ferroelectric lithium tantalate (LiTaO3) [R3c, No. 161] by DFT-PBEsol → average linear thermal expansion coefficient at 300 K 11.04 ×10⁻⁶ K⁻¹, Grüneisen γ(300 K) 1.434, heat capacity at 300 K under constant pressure 96.40 J/(mol K), entropy at 298.15 K 91.80 J/(mol K); vs measured: linear thermal expansion coefficient 16.2 10⁻⁶/K (along a, 298 K, linear term of fit about 25 C, sample with Curie temperature 601 C), heat capacity 102 J/(mol K) (single crystal), standard entropy 90 J/(mol K) (hexagonal, 298 K)
NaSr2IO6 [P21/c, No. 14] by DFT (r2SCAN) → vibrational entropy S_vib at T = 50 K 18 J/(mol K), vibrational entropy S_vib at T = 100 K 63 J/(mol K), vibrational entropy S_vib at T = 200 K 150 J/(mol K), vibrational entropy S_vib at T = 298 K 221 J/(mol K), vibrational entropy S_vib at T = 600 K 372 J/(mol K), vibrational entropy S_vib at T = 1000 K 494 J/(mol K)
bismuth oxyselenide (Bi2O2Se) [I4/mmm, No. 139] by DFT-PBEsol → lowest zone-center optical phonon frequency (negative if imaginary) 54.73 1/cm, average linear thermal expansion coefficient at 300 K 16.52 ×10⁻⁶ K⁻¹, linear thermal expansion coefficient perpendicular to the c axis at 300 K 14.82 ×10⁻⁶ K⁻¹, linear expansion coefficient α_∥c at 300 K 19.91 ×10⁻⁶ K⁻¹, Grüneisen γ(300 K) 2.086, heat capacity at 300 K under constant pressure 115.70 J/(mol K); vs measured: linear thermal expansion coefficient 28.2 10⁻⁶/K (along c, 298 to 398 K, X-ray diffraction)
Ti7Mn8Ga [R3m, No. 160] by r²SCAN+DMFT at 600 K with a fixed double counting → percentage of magnetic-ion-derived states at the poorer edge of the DMFT gap E_g, reported as 0 if E_g is zero or set by a wide band 0.00 %, electronic heat capacity coefficient by DMFT 74 mJ/(mol K²)
PaFe2 [Fd-3m] by r²SCAN, harmonic → upper-to-lower edge frequency ratio of the lowest phonon band gap (r2SCAN, 1 if no gap) 1.19, zero-point energy (r2SCAN) 27.1 meV atom⁻¹, S_vib(298 K, r2SCAN) 114.3 J/(mol K)
CaAu2Ga5 [C2/m, No. 12] by DFT (r2SCAN) → energy above hull (E_hull) 79 meV atom⁻¹, cohesion energy 3.25 eV atom⁻¹, D(E_F) 0.34 per eV per atom, bare Sommerfeld coefficient 6.40 mJ/(mol K²), density ρ 8.47 g cm⁻³, energy of formation including the spin-orbit interaction -0.369 eV atom⁻¹
W2Cr3Si [R-3m, No. 166] by DFT (r2SCAN) → energy above hull (E_hull) 80 meV atom⁻¹, cohesion energy 5.20 eV atom⁻¹, D(E_F) 0.81 per eV per atom, bare Sommerfeld coefficient 11.40 mJ/(mol K²), density ρ 11.87 g cm⁻³, energy of formation including the spin-orbit interaction -0.020 eV atom⁻¹
SrMgSn2 [Pnma, No. 62] by DFT (r2SCAN) → energy above hull (E_hull) 69 meV atom⁻¹, cohesion energy 2.98 eV atom⁻¹, D(E_F) 0.19 per eV per atom, bare Sommerfeld coefficient 1.84 mJ/(mol K²), density ρ 4.85 g cm⁻³, energy of formation including the spin-orbit interaction -0.475 eV atom⁻¹
Zr5Mo [P4/mmm, No. 123] by DFT (r2SCAN) → energy above hull (E_hull) 96 meV atom⁻¹, cohesion energy 5.62 eV atom⁻¹, D(E_F) 1.50 per eV per atom, bare Sommerfeld coefficient 21.18 mJ/(mol K²), density ρ 7.01 g cm⁻³
Ca2RhPt3 [R-3m, No. 166], under +6.75% shear between [1-100] and [0001] by PBEsol+DMFT → Sommerfeld parameter γ 5.292 mJ/(mol K²)
CuAl2 IMC by DFT (r2SCAN) → reaction volume change ΔV/V_0 (elements → compound) -0.16 %, energy of formation ΔE_f -46.23 kJ/mol, energy relative to the lowest-energy decomposition products 0.33 kJ/mol, tensile modulus 115.200 GPa, B_0 114.3 GPa, shear modulus 43.3 GPa
LaNi2P2 [I4/mmm, No. 139] by PBEsol with the coupling to phonons → Sommerfeld constant γ 6.01 mJ/(mol K²); vs measured: Sommerfeld coefficient 7.4 mJ/(mol K²) (at low temperatures, from the heat capacity, on a polycrystal)
NiInZrSe3 [P21/m, No. 11] by DFT (r2SCAN) → energy above hull (E_hull) 91 meV atom⁻¹, cohesion energy 4.31 eV atom⁻¹, D(E_F) 0.41 per eV per atom, bare Sommerfeld coefficient 5.82 mJ/(mol K²), density ρ 5.84 g cm⁻³
Y3IrSn3 [C2/m] by DFT (r2SCAN) → energy above hull (E_hull) 20 meV atom⁻¹, cohesion energy 5.04 eV atom⁻¹, D(E_F) 0.63 per eV per atom, bare Sommerfeld coefficient 10.43 mJ/(mol K²), density ρ 7.73 g cm⁻³, energy of formation including the spin-orbit interaction -0.860 eV atom⁻¹
BiInS3 [Pnma] by r²SCAN+rVV10 → molar heat capacity at constant volume at 50 K 38.5 J/(mol K), molar heat capacity at constant volume at 100 K 75.0 J/(mol K), molar heat capacity at constant volume at 200 K 106.5 J/(mol K), molar heat capacity at constant volume at 298 K 116.0 J/(mol K), molar heat capacity at constant volume at 600 K 122.5 J/(mol K), molar heat capacity at constant volume at 1000 K 124.0 J/(mol K)
Ca4Mg2CoRh3 [C2] by PBEsol+DMFT → Sommerfeld parameter γ 29.80 mJ/(mol K²)
LaCu2AsN [Cmcm] by DFT (r2SCAN) → energy above hull (E_hull) 25 meV atom⁻¹, cohesion energy 4.59 eV atom⁻¹, D(E_F) 0.31 per eV per atom, bare Sommerfeld coefficient 3.70 mJ/(mol K²), density ρ 7.55 g cm⁻³
ZrNiH [Cmcm, No. 63] by PBEsol+DMFT at 600 K with a fixed double counting → percentage of magnetic-ion-derived states at the poorer edge of the DMFT gap E_g, reported as 0 if E_g is zero or set by a wide band 0.00 %, electronic heat capacity coefficient by DMFT 3.96 mJ/(mol K²)
iron tetranitride (FeN4) [P-1, No. 2] by PBEsol+DMFT → Sommerfeld parameter γ 5.530 mJ/(mol K²)
Pt2Ag4Au3 [C2/m, No. 12] by DFT (r2SCAN) → energy above hull (E_hull) 31 meV atom⁻¹, cohesion energy 3.72 eV atom⁻¹, D(E_F) 0.33 per eV per atom, bare Sommerfeld coefficient 7.11 mJ/(mol K²), density ρ 15.53 g cm⁻³, energy of formation including the spin-orbit interaction -0.037 eV atom⁻¹
MgRh2Al [Fm-3m, No. 225] by DFT (r2SCAN) → lowest zone-center optical phonon frequency (negative if imaginary) 200.9 1/cm, average linear thermal expansion coefficient at 300 K 9.003 ×10⁻⁶ K⁻¹, Grüneisen γ(300 K) 1.740, heat capacity at 300 K under constant pressure 91.08 J/(mol K), entropy at 298.15 K 102.52 J/(mol K)
a-Lu2O3 by r²SCAN+rVV10 (remark: a learned potential made the glass) → S_vib(300 K) 2.91 k_B per atom, zero-point vibrational energy 56.4 meV atom⁻¹
MgInF5 [C2/c, No. 15] by DFT (r2SCAN) → vibrational entropy S_vib at T = 50 K 12.6 J/(mol K), vibrational entropy S_vib at T = 100 K 46.2 J/(mol K), vibrational entropy S_vib at T = 200 K 113.4 J/(mol K), vibrational entropy S_vib at T = 298 K 167.3 J/(mol K), vibrational entropy S_vib at T = 600 K 277.2 J/(mol K), vibrational entropy S_vib at T = 1000 K 363.3 J/(mol K)
La2Rh3IrGa4 [P-4m2] by DFT (r2SCAN) → energy above hull (E_hull) 12 meV atom⁻¹, cohesion energy 5.14 eV atom⁻¹, D(E_F) 0.44 per eV per atom, bare Sommerfeld coefficient 10.3 mJ/(mol K²), density ρ 9.32 g cm⁻³, energy of formation including the spin-orbit interaction -0.866 eV atom⁻¹
Ba2Pd4PtSn3 [P-4m2] by DFT (r2SCAN) → energy above hull (E_hull) 96 meV atom⁻¹, cohesion energy 4.25 eV atom⁻¹, D(E_F) 0.61 per eV per atom, bare Sommerfeld coefficient 14.3 mJ/(mol K²), density ρ 8.81 g cm⁻³, energy of formation including the spin-orbit interaction -0.647 eV atom⁻¹
WNiRu [P-6m2, No. 187] by PET-OMat, harmonic, at constant volume, on a structure that the potential relaxed and DFT didn't → harmonic heat capacity at 298 K by a learned potential 70.5 J/(mol K)
cobalt chromate (CoCrO4) [Cmcm, No. 63] by PBEsol+DMFT → Sommerfeld parameter γ 27.732 mJ/(mol K²)
Er2Ni2In [Cmmm, No. 65] by DFT (r2SCAN) → energy above hull (E_hull) 0.0 meV atom⁻¹, D(E_F) 0.49 per eV per atom, bare Sommerfeld coefficient 5.80 mJ/(mol K²), density ρ 9.62 g cm⁻³
Ti6Co7 [R-3m, No. 166] by PBEsol+DMFT → Sommerfeld parameter γ 67.12 mJ/(mol K²)
IrCo4Ag3 [P3m1], (11-20) surface, 4.0 Å film by PBEsol+DMFT → Sommerfeld parameter γ 211.12 mJ/(mol K²)
PtPd2Mg [P4/mmm, No. 123] by PBEsol+DMFT → Sommerfeld parameter γ 7.352 mJ/(mol K²)
V14MoAl [Cmmm, No. 65] by DFT (r2SCAN) → energy above hull (E_hull) 30 meV atom⁻¹, cohesion energy 4.74 eV atom⁻¹, D(E_F) 1.01 per eV per atom, bare Sommerfeld coefficient 38.2 mJ/(mol K²), density ρ 6.35 g cm⁻³